First-principles data

r2SCAN and r2SCAN+rVV10 gives tetragonal LiYB4H16 in P-42m, #111 an ordinary refractive index of 1.612 and a refractive index for light polarized along the c axis of 1.539.

SCAN+rVV10 predicts that HfTi2SnS8 in P3m1 (at 1 GPa) has a hole eff. mass (directional harmonic avg.) of 0.272 m_e.

r²SCAN gives Hf5Ge3P in P63/mcm a volume per atom of 18.0 Å³/atom.

r2SCAN+rVV10 with HSE06 band edges gives V_Se in monoclinic InTm2Na3Se6 in C2/m, #12 (lattice site 8j, frac. coords. 0.24 0.34 0.73, grown under conditions where the defect forms most readily) (remark: further charges may be stable) an energy of defect formation with the Fermi level at the gap centre of 1.55 eV.

the study of a defect in HSE06 (with r2SCAN+rVV10's lattice and size correction) gives Ru_As in rhombohedral As2Te2S in R-3m, #166 a HSE06 donor charge transition level below the conduction band minimum of 0.80 eV and a HSE06 defect acceptor level above the VBM of 0.20 eV.

r2SCAN with HSE06 band edges gives Sb_Ge in monoclinic GeS2O6 in P2_1/c, #14 a zero-phonon line for hole capture in charge state -1 of 2.87 eV, a Franck-Condon shift d_FC for capture of a hole by a center of charge -1 of 1.47 eV, an average phonon energy ⟨ħω⟩ for hole trapping at a defect of charge -1 of 58 meV, a lower limit of the Huang-Rhys parameter for hole capture at q = -1 of 25.4, a classical hole capture barrier (q = -1) of 0.33 eV and an emission maximum assuming radiative hole capture by a center of charge -1 of 1.40 eV.

r²SCAN predicts that tetragonal AlFeV in I4mm, #107 has an elastic stiffness constant C11 of 214 GPa, an elastic stiffness constant C12 of 52.5 GPa, an elastic stiffness constant C13 of 99.4 GPa, an elastic stiffness constant C33 of 198 GPa, an elastic stiffness constant C44 of 111 GPa and an elastic stiffness constant C66 of 141 GPa.

r2SCAN+U gives trigonal V2MnRaK2O8 in P-3m1, #164 a Curie–Weiss temperature of 8.7 K.

r²SCAN predicts that hexagonal SnCu2Ba in P6_3/mmc, #194 has an unscreened Drude plasma energy of 3.99 eV, a minimum unscreened plasma energy over polarizations of 2.65 eV, a lowest plasmon energy ħω_pl of 10.41 eV, a plasmonic FOM (−Re ε/Im ε) at 633 nm of 0.22, a total solar absorptance of an opaque surface of 48 % and a T_lum (film thickness 10 nm) of 37 %.

PET-MAD-S 1.6 (machine-learned potential) predicts that orthorhombic Zn2AuCa(001) in Cmcm, #63 (10.2 Å thick) has a surface energy of 0.98 J m-2.

r²SCAN predicts that alpha-VSr2O4 (+2.4% (100) biaxial strain, out-of-plane dimension fixed) has a mean nearest-neighbour distance of 2.137 Å, a shortest Sr–neighbor distance in the first coordination shell of 2.590 Å and a longest Sr bond length in the first coordination shell of 2.718 Å.

r²SCAN predicts that tetragonal Sn4Ga3AuBa2 in P-4m2, #115 (remark: metallic, and in good metals electrons carry most of the heat) has a bulk-to-shear modulus ratio of 2.65, a v_l of 3.26 km/s, a speed of sound (transverse waves) of 1.63 km/s, a mean sound velocity v_m of 1.83 km/s, a Debye temperature θ_D of 182 K and a minimum lattice thermal conductivity of 0.40 W m-1 K-1.

HSE gives cubic IrGdSi in P2_13, #198 a calculated E_g of 0.00 eV.

HSE predicts that rhombohedral VMg2P3N8 in R3, #146 has a calculated E_g (direct) of 3.11 eV.

r2SCAN+rVV10 predicts that tetragonal SnZn2Te4 in P-42m, #111 (calculated at 300 K) has a median mean free path Λ of thermal energy carriers of 65 nm, a median speed of heat-carrying phonons of 1.6 km/s and a κ-weighted median phonon relaxation time of 37 ps.

r²SCAN gives amorphous B14.9Si13.7Al12.9O37.5N21.1 (remark: a learned potential made the glass) an ε_s of 6.477.

rVV10 predicts that NaFeO2 in Pna21 has a volume per atom of 13.7 Å³/atom. Experimentally, it has a volume of 13.60 Å³/atom (diffraction).

r2SCAN+rVV10 predicts that NaInPaBr6 in P-31c has a calculated E_g of 1.22 eV.

r2SCAN with HSE06 band edges gives Al_Hf in cubic V2HfO7 in Pa-3, #205 (remark: further charges may be stable) an unpaired-spin count for q = 0 of 1 and an unpaired-spin count for q = -1 of 0.00.

r²SCAN predicts that Li2Pd5P3 in C2/c has a density ρ of 6.94 g/cc, an energy above the lowest-energy combination of other phases of 34 meV/atom, an E_coh per atom of 3.98 eV/atom and a density of states at the Fermi level of 0.28 per eV per atom.

HSE predicts that C10H20O7 in P-1 has a calculated E_g (direct) of 6.87 eV and a bandgap calculated with spin–orbit coupling (SOC) of 6.83 eV.

r2SCAN+SOC predicts that tetragonal AlCuFe(100) in P4/nmm, #129 (4.4 Å thick) has a magnetization M of 0.96 μB/atom.

r²SCAN predicts that tetragonal SnPd6V in P4/mmm, #123 has an average Bader charge of V of 1.29 e, an average Bader charge of Pd of -0.36 e and an average Bader charge of Sn of 0.86 e.

r²SCAN predicts that cubic NiMn3 in Fm-3m, #225 has an unscreened plasma frequency of 5.15 eV, an rms Fermi velocity ⟨v_F²⟩^(1/2) of 4.37 ×10⁵ m/s, a product of resistivity and mean free path of 8.70 ×10⁻¹⁶ Ω m² and a spin polarization P of the electric current of 25 %.